DFT results

We ran HLE17 on Y2ScAlN4 [I-4m2] and found that its calculated smallest direct gap is 1.001 eV. When Mn2Pd6Au [Fmmm] is calculated with r²SCAN, the energy of formation is -0.34 eV/atom. When Sr3PbF8 [I4/mmm] (300 K) is calculated with r²SCAN, the cubic forces at classical thermal displacements percent of harmonic is 23, the four phonon percent of heat carrying phonons scattering is 9 and the tunnelling percent of conductivity is 13. When Sr3Cr2HfO9 [C2] is calculated with r2SCAN+U, the electron mass (at 4° from the normal to the bc plane) is 14 m_e and the electron mass (along b) is 17 m_e. When CaPd2O4 [I41/a] is calculated with HSE, the sizes of the largest moments within atomic spheres (Pd) is 0.50 μB and the sizes of the largest moments within atomic spheres (O) is 0.20 μB. When holes in the valence band of Hg2CdS3 [Cmc21] is calculated with r2SCAN with spin–orbit coupling (remark: The undoped crystal's own electrons and holes change the coefficient by 10 μV/K or more up to 10¹⁸ per cm³ at 600 K and up to 10¹⁹ at 900 K, and the second set's often at heavier doping and lower temperature too. Those values, of which some even have their sign reversed, hang on the gap, and on giving electrons and holes the same relaxation time. r2SCAN usually makes a gap too narrow. HSE06 gives these bands a gap of 1.02 eV), the Seebeck coefficient at 300 K (doping 1e+18 per cm³) is 534 μV/K, the Seebeck coefficient at 300 K (doping 1e+19 per cm³) is 341 μV/K, the Seebeck coefficient at 300 K (doping 1e+20 per cm³) is 171 μV/K and the Seebeck coefficient at 300 K (doping 1e+21 per cm³) is 58 μV/K. When Cs2CuBr4 (cesium tetrabromocuprate) [Pnma] is calculated with r2SCAN+U+rVV10, the Curie Weiss temperature is -10 K. When Na2MgC2O6 [R-3m] is calculated with GGA-PBEsol, the lowest optical phonon at the zone centre (negative if imaginary) is -148.0 cm⁻¹. When Ca2Pd2Cu [C2/c] is calculated with r²SCAN, the nearest neighbours (Pd–Cu) is 2.55 Å and the nearest neighbours (Ca–Pd) is 2.96 Å. When a neutral Ga-on-Ag antisite defect (Ga_Ag) in AgGa3Al [P63mc] (40-atom simulation cell, with respect to the elemental phases) is calculated with GGA-PBEsol, the defect formation energy is 0.30 eV. We ran r²SCAN on Mg3Bi [Pm-3m] and found that its mean Bader charge (Mg) is 0.91 e and its mean Bader charge (Bi) is -2.72 e. We ran r2SCAN with spin–orbit coupling on Hg3BeTe4 [I-42m] (remark: The undoped crystal's own electrons and holes change the coefficient by 10 μV/K or more up to 10¹⁹ per cm³ at 600 K and up to 10¹⁹ at 900 K, and the second set's often at heavier doping and lower temperature too. Those values, of which some even have their sign reversed, hang on the gap, and on giving electrons and holes the same relaxation time. r2SCAN usually makes a gap too narrow. HSE06 gives these bands a gap of 0.60 eV) and found that its undoped Seebeck coefficient (300 K) is -319 μV/K, its undoped Seebeck coefficient (600 K) is -167 μV/K and its undoped Seebeck coefficient (900 K) is -120 μV/K. When ordered Zr0.75Ti0.25Co2 [R3m] is calculated with r²SCAN, the bulk modulus is 168 GPa. When K2TlLaI6 [R3] is calculated with r2SCAN+rVV10, the calculated least direct gap is 3.29 eV and the calculated band gap with spin-orbit coupling is 3.08 eV. When AlN (aluminum nitride) [F-43m] is calculated with HSE, the highest vibration at Γ, without the longitudinal shift, in HSE06 is 665 cm⁻¹, the strength of the strongest infrared line in HSE06 is 2070 km/mol per formula unit, the strength per volume of all the infrared lines in HSE06 is 99.54 km/mol per Å³, the share of the strongest infrared line in the strength of all, in HSE06 is 100 % and the frequency of the strongest infrared line in HSE06 is 665 cm⁻¹. Experiment gives AlN (F-43m) a highest zone-centre phonon of 646 cm⁻¹ (film, infrared spectroscopic ellipsometry). When the vacancy-Ti pair (Va_In–Ti_In) in bixbyite indium oxide [Ia-3] is calculated with HSE (remark: the host may rearrange around Ti_In–v_In(+2); the host may rearrange around v_In(+1)), the binding energy (positive if they attract) (Ti_In(+1) + v_In(+1) → Ti_In–v_In(+2)) is 0.28 eV. When Cu6TaVSe8 [P-4m2] is calculated with r²SCAN, the static permittivity is 7.5. We ran r²SCAN on ZnTa2O6 [Imm2] (at 300 K) and found that its frequency below which heat is carried (50%) is 67 cm-1 and its frequency below which heat is carried (90%) is 224 cm-1. We ran PBE+D3 on Co3Al2Si3O12 [Ia-3d] (remark: D3 may have made this false) and found that its elastic constant C33 is 293 GPa, its elastic constant C44 is 84.5 GPa and its elastic constant C66 is 84.5 GPa. We ran r2SCAN+rVV10 on Ta2W2O11 [R-3m] and found that its elastic constant (C11) is 164 GPa, its elastic constant (C12) is 85.3 GPa, its elastic constant (C13) is 34.7 GPa, its elastic constant (C33) is 43.6 GPa, its elastic constant (C44) is 19.5 GPa and its elastic constant (C14) is -8.1 GPa. When Mn2FeAl [Imm2] is calculated with r²SCAN (remark: metallic, and in good metals electrons carry most of the heat), the bulk over shear modulus is 1.35, the longitudinal sound speed is 5.80 km/s, the transverse sound speed is 3.54 km/s, the mean sound speed is 3.91 km/s and the minimum lattice thermal conductivity is 1.3 W/(m K). We ran r2SCAN+rVV10 on C13H10FNO [P-1] and found that its energy above hull is 219 meV/atom, its cohesive energy is 5.26 eV/atom and its density is 1.52 g/cm³. When BaVBiO6 [P312] is calculated with r2SCAN+D3(BJ)-ATM (remark: without LO-TO splitting), the top optical phonon is 675 cm-1. We ran perturbation theory (r2SCAN) on Nb2Co2InBi [I-42d] (temperature: 900, bands: hse06, carriers: electrons, doping: 19) and found that its electronic permittivity, as AMSET was given it is 23.4.